Calculated properties

[HSE06] CuPS3 (space group P4_2/mnm), at 8 GPa: theoretical Eg = 1.99 eV; vs observed: CuPS3 (P42/mnm) at ambient pressure: band gap = 2.2 eV (298 K, UV-vis diffuse reflectance)
[r²SCAN] Ni5Sb (space group Cmmm): enthalpy of formation = -0.02 eV/atom
[r²SCAN] Ca-Rh-Ga-Sn compound Ca2Rh4Ga3Sn (space group P-4m2) (remark: metallic, and in good metals electrons carry most of the heat): B/G = 4.30, longitudinal wave velocity = 4.48 km/s, transverse speed of sound = 1.89 km/s, mean acoustic wave velocity = 2.13 km/s, Debye temperature θD = 239 K, lower limit of lattice thermal conductivity = 0.65 W/(m K)
[r2SCAN+rVV10] C16H16NOP (space group P21): C 2p orbital occupancy per atom = 2.9, centroid of the occupied C 2p PDOS (E_VBM = 0) = -5.12 eV, H 1s orbital occupancy per atom = 0.7, centroid of the occupied H 1s PDOS (E_VBM = 0) = -5.87 eV, P 3p orbital occupancy per atom = 3.1, centroid of the occupied P 3p PDOS (E_VBM = 0) = -1.88 eV
[r2SCAN+rVV10] MgZnSnSe4 (space group I-4) (remark: without LO-TO splitting): highest-frequency Γ mode without LO–TO splitting = 300 cm-1
[r²SCAN] sodium lithium uranium oxide (Na2LiUO4) (space group I4/mmm): maximum local magnetic moment = 0.82 μ_B, μ_0M_s = 0.00 T, energy of the lowest non-ferromagnetic order relative to the ferromagnetic state = -5 meV per magnetic atom
[r²SCAN] yttrium ruthenium gallium carbide (Y2Ru2Ga2C) (space group C2/m): Ru–C nearest-neighbor distance = 1.85 Å, Ru–Ga nearest-neighbor distance = 2.46 Å, Y–C nearest-neighbor distance = 2.66 Å
[r2SCAN with spin–orbit coupling] CuAs3O8 (space group C2/m), conduction-band electrons (remark: The undoped crystal's own electrons and holes change the coefficient by 10 μV/K or more up to 10¹⁹ per cm³ at 300 K, up to 10²⁰ at 600 K and up to 10²⁰ at 900 K, and the second set's often at heavier doping and lower temperature too. Those values hang on the gap, and on giving electrons and holes the same relaxation time. r2SCAN usually makes a gap too narrow. HSE06 gives these bands a gap of 0.96 eV): thermoelectric power (TEP) at 300 K with doping of 1e+18 per cubic centimetre = -181 μV/K, thermoelectric power (TEP) at 300 K with doping of 1e+19 per cubic centimetre = -194 μV/K, thermoelectric power (TEP) at 300 K with doping of 1e+20 per cubic centimetre = -136 μV/K, thermoelectric power (TEP) at 300 K with doping of 1e+21 per cubic centimetre = -21 μV/K